Simulation summary

Compound	Symmetry	Case	Method	Result	measured
Co3Ge4	I4122, tetragonal	-	r²SCAN	net spin moment 0.14 μB per atom	-
K2Hf(BO3)2	P-3m1, trigonal	-	HSE	calculated minimum direct band gap 5.77 eV; calculated Eg (with SOC) 5.77 eV	-
Rb3CuZrS4	P21, monoclinic	-	r²SCAN	density 3.24 g/cm3; energy relative to competing phases 39 meV/atom	-
CaLa3C	Pm-3m, cubic	-	r²SCAN	net spin moment 0.21 μB per atom	-
LuSBr	Pmmn	-	optB86b-vdW	density 5.75 g/cm3; energy relative to competing phases -13 meV/atom	density 5.67 g/cm³ (FeOCl type, X-ray density)
hP12-WB2	P63/mmc	-	GGA-PBE	cell volume per atom 9.2 Å³/atom	volume 8.91 Å³/atom (diffraction)
KAcSiTe4	P21, monoclinic	-	r²SCAN+rVV10	formation energy from the elements -1.07 eV/atom	-
Na5Mn6P6	Cmm2, orthorhombic	-	r²SCAN	net spin moment 0.00 μB per atom	-
PaO2H	Fm-3m, cubic	-	r²SCAN	formation energy from the elements -2.70 eV/atom	-
NiBr2	R-3m, rhombohedral	-	rev-vdW-DF2	lowest zone-centre optic mode frequency (negative when imaginary) 102.9 cm⁻¹	-
MgMn2Ir4Zn	P4/mmm, tetragonal	-	r²SCAN	B0 210 GPa	-
LaCuAcO4	I4mm, tetragonal	-	r²SCAN+rVV10	density 8.44 g/cm3; energy relative to competing phases 12 meV/atom; cohesive energy Ec 6.27 eV/atom	-
Be2PdS3	P-4m2, tetragonal	-	r²SCAN	density 3.85 g/cm3; energy relative to competing phases 8 meV/atom; cohesive energy Ec 4.39 eV/atom	-
RhIr3O8	Cmmm, orthorhombic	+1% biaxial strain parallel to (001)	vdW-DF	calculated bandgap 0.00 eV	-
LaRh3B	Pm-3m, cubic	-	r²SCAN	B0 176 GPa	-
ilmenite-type MnGeO3	-	double counting: following, kelvin: 600	PBEsol+DMFT at 600 K, paramagnetic	DMFT band gap in the paramagnetic phase 3.8 eV; maximum persistent local magnetic moment along one axis in the paramagnetic state (DMFT) 4.9 μ_B; largest equal-time local moment ⟨m_z²⟩^(1/2) from dynamical mean-field theory (DMFT) 4.87 μ_B	-
SiSn	P-6m2, hexagonal	-0.8% biaxial strain parallel to (0001)	r²SCAN	(0001) out-of-plane strain 0.255 %	-
LiSn	Pm-3m, cubic	-	r²SCAN	net spin moment 0.00 μB per atom	-
K3CuI4	I-43m, cubic	-	r²SCAN, of the electrons alone	Δn 0.000; refractive index (RI) 1.875	-
BaCaSiS4	Pnma, orthorhombic	-	an estimate of Eu²⁺'s light (r²SCAN+U ΔSCF and a learned potential's force constants)	estimated energy difference between the Eu(II) absorption and emission maxima 0.36 eV; estimated FWHM of the Eu²⁺ emission band at 300 K 233 meV	-
Mo3Ti	Pm-3n, cubic	-	PET-OMat-S (machine-learned potential)	lowest zone-centre optic mode frequency (negative when imaginary) 118.7 cm⁻¹	-
ScInGaN3	P3m1, trigonal	-	GGA-PBEsol	lowest zone-centre optic mode frequency (negative when imaginary) 110.9 cm⁻¹; average high-frequency dielectric constant 9.420; long-wavelength refractive index n∞ averaged over polarisation directions 3.069	-
In5P2As2Sb	R3m	-	SevenNet-0 (machine-learned potential)	lowest zone-centre optic mode frequency (negative when imaginary) 24.33 cm⁻¹	-
Na3MnThCl9	C2/m, monoclinic	-	r²SCAN+U+rVV10	cell volume per atom 25.8 Å³/atom	-
Tl8B2Se6BrCl	P1, triclinic	-	DD-r²SCANH with spin-orbit coupling	calculated bandgap 2.02 eV	-
PbCl2-type SnCl2	-	-	r²SCAN+rVV10	density 3.90 g/cm3; energy relative to competing phases 6 meV/atom; cohesive energy Ec 3.24 eV/atom	density 3.95 g/cm³ (given as specific gravity), cohesive energy 217 kcal/mol (298 K)
Ca2Zn2GeN4	R-3m, rhombohedral	-	r²SCAN	density 5.28 g/cm3; energy relative to competing phases 198 meV/atom; cohesive energy Ec 3.81 eV/atom	-
LiI	Fm-3m, cubic	-2% axial strain in the [001] direction	MACE-MPA-0 (machine-learned potential)	cell volume per atom 27.5 Å³/atom	unstrained LiI (Fm-3m): volume 27.00 Å³/atom (diffraction)
Ti6Cu8Be15	Fm-3m	-	r²SCAN	CIELAB a* − b* 0.00	-
Mo3N2	I4/mmm, tetragonal	-	GGA-PBE	cell volume per atom 11.3 Å³/atom	-
Ba2Lu3F13	C2/m, monoclinic	-	GGA-PBE	formation energy from the elements -3.92 eV/atom	-
YScInN3	-	thin film exposing the (010) face, slab thickness of about 7 Å, indexed in the ordered cell, Y atoms nearest the surface replaced with Al	r²SCAN	ionization potential 4.80 eV	-